Computed values

C₈H₁₄N₂O₅ (Cc, monoclinic) was studied in r²SCAN+rVV10 shifted to the HSE06 gap, where its static refractive index n(0) equals 1.58, its electronic part of the relative permittivity (ε_el) equals 2.51, its 589 nm refractive index equals 1.60, its double refraction at long wavelengths equals 0.034, its Δn(589 nm) equals 0.036 and its Abbe number V_d equals 61.

Ru5Cu (P-62m) was studied in HSE06, where its formation energy equals 0.18 eV atom⁻¹.

half-Heusler LiCdAs (F-43m) was studied in r2SCAN, where its static k value equals 19.3.

Within r²SCAN and r²SCAN+rVV10, SnSe2 (R-3m) is found to have a wavenumber of the highest-lying longitudinal polar phonon of 260 cm⁻¹.

Al1 N4 Sc1 Y2 (C2/m, monoclinic) (-1% axial strain in the [010] direction) was studied in PBEsol, where its atomic volume equals 12.0 Å^3/atom.

Within r2SCAN, Ni1 Rh4 (Immm, orthorhombic) is found to have a volume-normalised absorption cross-section of a small spherical particle in water over 400–700 nm of 7.1 μm²/μm³ and a volume-normalised absorption cross-section of a small spherical particle in water over 700–1350 nm of 1.5 μm²/μm³.

Cd2 Hg1 Mg1 Te4 (Cm, monoclinic) was studied in r2SCAN, where its calculated band-gap energy equals 0.95 eV.

Cl2 Pt1 S2 (C2/m, monoclinic) was studied in r²SCAN+rVV10, where its E_hull equals 0.0 meV/atom, its cohesive energy of the solid equals 3.50 eV atom⁻¹, its ρ equals 5.29 g cm⁻³ and its formation energy with SOC equals -0.525 eV atom⁻¹.

The (110) surface of CsCrP2O7 (P21/c) (ending in O over CsO and Cs, from the bulk band edges) was studied in r²SCAN+U, where its surface ionisation energy equals 6.00 eV.

Within r2SCAN, Hf2 Ni1 P1 (P2₁/m, monoclinic) is found to have an incompressibility of 176 GPa.

Within r2SCAN, Ba3 Cl2 O5 Tb2 (I4/mmm, tetragonal) is found to have a hole eff. mass (ab plane) of 0.87 m_0.

zinc-blende AlP (F-43m) was studied in HSE06, where its calculated lowest direct bandgap equals 4.15 eV and its calculated E_g^SOC equals 2.27 eV. When it is measured, the smallest direct gap is 3.62 eV (experimental value from Madelung's handbook) and the band gap is 2.45 eV (zincblende, 298 K, indirect).

Mg1 S6 Se2 Zn7 (P3m1, trigonal) was studied in r2SCAN, where its electron effective mass equals 0.19 m_0.

Na2 Np1 Te4 Y1 (P2/m, monoclinic) was studied in r²SCAN+rVV10 shifted to the HSE06 gap, where its calculated offset of the absorption onset above the band gap equals 0.16 eV, its E_onset (direct absorption, α = 10/μm) equals 2.24 eV, its α at 589 nm (direct transitions only) equals 5.5 per μm and its ideal solar cell efficiency for a 0.5 μm thick absorber with direct absorption only equals 24.9 %.

Within r2SCAN, dolomite-type BaTi(BO3)2 (R-3) (at 300 K) is found to have a median mean free path of heat carriers of 2.1 nm, a median group velocity v_g of the heat carriers of 3.1 km/s and a median lifetime of heat-carrying phonons of 0.68 ps.

Ba1 Hg1 S2 (Pmc2₁, orthorhombic) (temperature: 100) was studied in r2SCAN, where its κ_L along c at 100 K (r2SCAN-BTE) equals 2.91 W m⁻¹ K⁻¹.

Within r2SCAN, the (101) Fe1 Sb2 surface (Pnnm, orthorhombic) is found to have a specific surface energy of 0.75 J/m².

Within r²SCAN+U, F25 Fe4 Mn4 (P1, triclinic) is found to have an atomic volume of 13.2 Å^3/atom.

Within r2SCAN, the (310) surface of Ti5Se4 (I4/m) (ending in Se over Ti, Se and Ti) is found to have a Ti magnetic moment (topmost sites, within atomic spheres) of 1.04 μ_B.

Within r²SCAN+rVV10, Ba2 O15 P5 Rb1 (Pc, monoclinic) is found to have an incompressibility of 47 GPa.

amorphous CoFeB (atomic ratio Co:Fe:B = 63:26:11) was studied in r2SCAN (remark: a learned potential made the glass), where its harmonic specific heat at 100 K equals 0.233 kJ/(kg K), its harmonic specific heat at 150 K equals 0.322 kJ/(kg K), its harmonic specific heat at 200 K equals 0.372 kJ/(kg K), its harmonic specific heat at 250 K equals 0.402 kJ/(kg K), its harmonic specific heat at 300 K equals 0.420 kJ/(kg K) and its harmonic specific heat at 400 K equals 0.441 kJ/(kg K).

Within r2SCAN, Nb5 Ni1 (Cmmm, orthorhombic) is found to have a formation energy of 0.00 eV atom⁻¹.

Within r2SCAN, Ga1 O4 V1 (I4̄, tetragonal) is found to have an atomic volume of 19.4 Å^3/atom.

Within r2SCAN, Hf1 N3 Zr2 (Immm, orthorhombic) is found to have a 11 component of the elastic stiffness tensor in Voigt notation of 473 GPa, a 12 component of the elastic stiffness tensor in Voigt notation of 120 GPa, a 13 component of the elastic stiffness tensor in Voigt notation of 212 GPa, a 22 component of the elastic stiffness tensor in Voigt notation of 575 GPa, a 23 component of the elastic stiffness tensor in Voigt notation of 121 GPa and a 33 component of the elastic stiffness tensor in Voigt notation of 467 GPa.

The (01-15) surface of Sr3V2O8 (R-3m) (ending in O over 2 O) was studied in r2SCAN, where its occupied surface-state level above the bulk VBM equals 0.12 eV and its mean of the two principal surface stresses (tension positive) equals 0.9 N/m.

Within r²SCAN+U, O7 P2 V1 (C2/c, monoclinic) (temperature: 300 K) is found to have a lattice thermal conductivity κ_L of 7.4 W m⁻¹ K⁻¹, an isotopically pure lattice thermal conductivity of 7.4 W m⁻¹ K⁻¹, a lattice thermal conductivity at a crystallite size of 100 nm of 5.0 W m⁻¹ K⁻¹, a thermal diffusivity due to phonons of 3.4 mm²/s, a constant-volume heat capacity of 2.14 MJ/(m³ K) and an anharmonic phonon line width in % of frequency (heat-capacity-weighted average) of 1.3.

Within r2SCAN, TiPdPtCu (I-4m2) is found to have a reflectance trough wavelength of 450 nm and a reflectance at the dip of 53 %.

Within r²SCAN+rVV10 shifted to the HSE06 gap, elpasolite Cs₂NaYCl₆ is found to have a static refractive index n(0) of 1.67, an electronic part of the relative permittivity (ε_el) of 2.80, a 589 nm refractive index of 1.70, an Abbe number V_d of 46, an E_onset (direct absorption, α = 1/μm) of 6.69 eV and a calculated offset of the absorption onset above the band gap of 0.17 eV.

Within r²SCAN+rVV10, Mg1 Te1 (P6₄22, hexagonal) is found to have a formation energy of -0.94 eV atom⁻¹. As measured, Mg1 Te1 (P63mc) has a formation enthalpy of -1.08 eV/atom (powder, tabulated experimental enthalpy).

Within r²SCAN+U, LiTlUBr6 (P-31c) is found to have an energy separation between the spin-up and spin-down valence band maxima of 0.41 eV and an energy of the other spin channel's band edge above the conduction band minimum of 1.02 eV.

Within r²SCAN+SOC, C1 Co2 Rh1 Sc1 (P4/mmm, tetragonal) is found to have a m_L(Co) with spins along the a direction of 0.041 μ_B.

BaCu2HfS4 (I222) was studied in r2SCAN, where its maximum longitudinal piezoelectric stress coefficient equals 0.10 C/m2, its maximum d_33 over all directions equals 2.3 pC/N, its magnitude of the hydrostatic piezoelectric coefficient d_h equals 0.0 pC/N, its highest longitudinal piezoelectric coefficient g equals 17.7 mV m/N, its maximum piezoelectric coupling k² for the thickness mode equals 0.3 % and its maximum effective transverse piezoelectric coefficient e_31,f equals 0.50 C/m2.